First-principles data

crystal	symmetry	case	experiment	functional	remark	result
tetragonal TiCa$_2$O$_4$	I4/mmm	-	-	r2SCAN	-	G 91.1 GPa; Young modulus 228 GPa; Poisson ratio (ν) 0.25; theoretical density 3.68 g/cm3; inverse volume compressibility 155 GPa; universal anisotropy index (5G_V/G$_R$ + K$_V$/K$_R$ − 6) 0.09
glassy Nb$_{0.71}$Bi$_{0.29}$O$_{2.21}$	-	-	-	r2SCAN+rVV10	a learned potential made the glass	high-frequency dielectric constant 4.65; ε$_{static}$ 28.1
trigonal Zn$_2$TeSe	P3m1	selenium on the tellurium site, optimal growth conditions for forming the defect	-	r2SCAN+rVV10 with HSE06 band edges	-	E$_f$(q = 0, E$_F$ = E$_{VBM}$) -0.08 eV
RbBaBi	P63/mmc	-	-	MACE-MPA-0 (machine-learned potential)	-	formation enthalpy -0.69 eV per atom
trigonal Sr$_2$CN$_2$F$_2$	P$\bar{3}$m1	+1% [1$\bar{1}$00] uniaxial strain, lateral dimensions fixed	-	r2SCAN	without LO-TO splitting	highest optical phonon frequency at Γ 2114 cm^-1
Na3Tl3CaCl8	R-3m	-	-	r2SCAN+rVV10	-	calculated lowest direct bandgap including spin-orbit interaction 3.51 eV
Mg2ZnO3	P-3m1	-	-	r2SCAN	-	formation enthalpy -2.55 eV per atom
monoclinic C$_5$H$_2$Br$_2$S$_3$	P2$_1$/c	-	-	r2SCAN+rVV10	-	electron m* at 8° relative to the a–b plane normal 1.6 m₀; electron effective mass along [010] 2.2 m₀; effective electron mass at 8° to the a direction 4.3 m₀
Sc2Sn	P63/mmc	-	-	r2SCAN-L	-	volume 22.4 A^3/atom
hexagonal IrScY	P$\bar{6}$2m	-	-	r2SCAN	-	orbital-resolved DOS at E$_F$ for Y 4d (eV⁻¹ per Y atom) 1.53; orbital-resolved DOS at E$_F$ for Sc 3d (eV⁻¹ per Sc atom) 1.19; orbital-resolved DOS at E$_F$ for Ir 5d (eV⁻¹ per Ir atom) 0.33
La3AgSnS7	P63	-	-	r2SCAN	-	formation enthalpy -1.76 eV per atom
triclinic C$_{11}$H$_5$F$_4$NO	P$\bar{1}$	-	-	r2SCAN+rVV10	-	band gap pressure coefficient -59.3 meV/GPa; calculated volumetric deformation potential of the energy gap 0.82 eV; calculated change in the smallest direct energy gap per unit volumetric strain 1.28 eV; inverse volume compressibility 13.8 GPa
RbSn4S8	C2/m	at 600 K	-	r2SCAN+rVV10	metallic, and in good metals electrons carry most of the heat; the lattice part leaves out scattering by electrons, so may be too high	lattice thermal conductivity (κ$_l$) along [100] 1.6 W/(m K); phonon thermal conductivity along b 1.6 W/(m K); lattice part of the thermal conductivity along c 0.74 W/(m K)
monoclinic U$_2$TlCs$_3$Te$_6$	C2/m	-	-	r2SCAN+rVV10	-	magnetic moment per atom 0.33 μB per atom
cubic Ag$_2$Ca	Fd$\bar{3}$m	-	Ag2Ca (Imma): volume 23.05 Å³/atom (diffraction)	r2SCAN	-	volume 22.1 A^3/atom
InDy₃C	Pm3̄m	conduction electrons	-	HSE06	-	Seebeck coefficient (1e+18 cm⁻³ doping, 600 K) -27 uV/K; Seebeck coefficient (1e+19 cm⁻³ doping, 600 K) -29 uV/K; Seebeck coefficient (1e+20 cm⁻³ doping, 600 K) -46 uV/K; Seebeck coefficient (1e+21 cm⁻³ doping, 600 K) -55 uV/K
orthorhombic GaScS$_3$	Pnma	electron transport	-	HSE06 with spin–orbit coupling	-	maximum PF/τ at room temperature 14 ×10¹⁰ W/(m K² s); maximum PF/τ at 600 K 34 ×10¹⁰ W/(m K² s); maximum PF/τ at 900 K 46 ×10¹⁰ W/(m K² s)
YMoN3	P21/m	-	-	r2SCAN with spin–orbit coupling	-	electrical conductivity per relaxation time σ/τ of the undoped material at 900 K 0.00078 ×10¹⁸ per Ω m s
monoclinic Al$_2$InAs$_2$Sb	Cm	using the InAl$_2$P$_2$Sb cell parameters	-	r2SCAN	-	directionally averaged hole effective mass (harmonic mean) 0.217 m₀; shear modulus (VRH average) 35.32 GPa; Hill-averaged Young's modulus 92.97 GPa; ν$_H$ 0.316; polycrystalline longitudinal elastic wave velocity v$_l$ 5.172 km s⁻¹
monoclinic ZnGaInO$_4$	P2/m	tungsten-on-indium substitution paired with zinc on the gallium site, compositionally ordered alloy	-	HSE06	-	(2+/+) thermodynamic transition level above the valence band edge 2.36 eV; (2+/+) thermodynamic transition level below the conduction band edge 0.62 eV; (+/0) thermodynamic transition level above the valence band edge 2.90 eV; donor ionization energy (+/0) 0.08 eV
tetragonal Zn$_2$Au$_4$Ca	I4/mmm	-	-	r2SCAN	-	unscreened Drude plasma frequency ħω_p 5.85 eV; −ε′/ε″ (633 nm) 0.72; α$_s$ (opaque sample) 30 %; T$_{vis}$ of a 10 nm film 24 %; width of the hyperbolic region 0.00 eV; average interband contribution to Im(ε) in the 800–2500 nm range 31
tetragonal Sn$_4$Mo	I$\bar{4}$2m	-	-	optPBE-vdW	-	calculated bandgap 0.00 eV
Mo$_{0.25}$W$_{0.75}$Se$_2$	P6$_3$/mmc	random substitutional alloy	-	HSE06	-	calculated energy gap including spin-orbit interaction 1.42 eV; calculated direct band gap 1.89 eV; calculated bowing constant of the band gap 0.02 eV
tetragonal Li$_2$CN$_2$	I4/mmm	hydrogen interstitial, optimal growth conditions for forming the defect	-	r2SCAN with HSE06 band edges	-	formation energy for E$_F$ in the middle of the band gap 2.41 eV
YScSe2O6F2	Pm	-	-	optB88-vdW	doubtful	directionally averaged hole effective mass (harmonic mean) 2.117 m₀
monoclinic V$_2$TlRbO$_6$	C2/c	-	-	r2SCAN	-	volume 18.3 A^3/atom
rhombohedral ZnAgCr$_4$Te$_2$Se$_6$	R3m	-	-	PBEsol	-	formation enthalpy -0.37 eV per atom
monoclinic MoCrLaCaO$_6$	Pc	-	-	r2SCAN+U	without LO-TO splitting	highest optical phonon frequency at Γ 758 cm^-1
tetragonal In$_2$KRbTe$_4$	I422	-	-	HSE06	-	calculated direct band gap 2.08 eV; calculated energy gap including spin-orbit interaction 1.58 eV; calculated lowest direct bandgap including spin-orbit interaction 2.06 eV
triclinic C$_{16}$H$_{14}$N$_2$O$_4$Zn	P$\bar{1}$	-	-	r2SCAN+rVV10	-	elastic tensor component C$_{11}$ 44.3 GPa; elastic tensor component C$_{12}$ 27.8 GPa; elastic tensor component C$_{13}$ 22.5 GPa; elastic tensor component C$_{22}$ 43.8 GPa; elastic tensor component C$_{23}$ 24.8 GPa; elastic tensor component C$_{33}$ 30.5 GPa
orthorhombic RbOH·H$_2$O	Cmc2$_1$	oxygen vacancy defect, under growth conditions most conducive to the defect, on the 4a site at (0, 0.47, 0.1)	-	r2SCAN with HSE06 band edges	further charges may be stable	E$_f$(q = +2, E$_F$ = E$_{VBM}$) -4.29 eV; E$_f$(q = +1, E$_F$ = E$_{VBM}$) -0.30 eV; E$_f$(q = 0, E$_F$ = E$_{VBM}$) 1.73 eV
monoclinic V$_3$TiO$_8$	Cc	-	-	r2SCAN+U and HSE06	signs depend on the cell's orientation	piezoelectric strain constant d31 -0.4 pC/N; piezoelectric strain constant d32 0.3 pC/N; piezoelectric strain constant d33 -1.0 pC/N; piezoelectric strain constant d35 -0.5 pC/N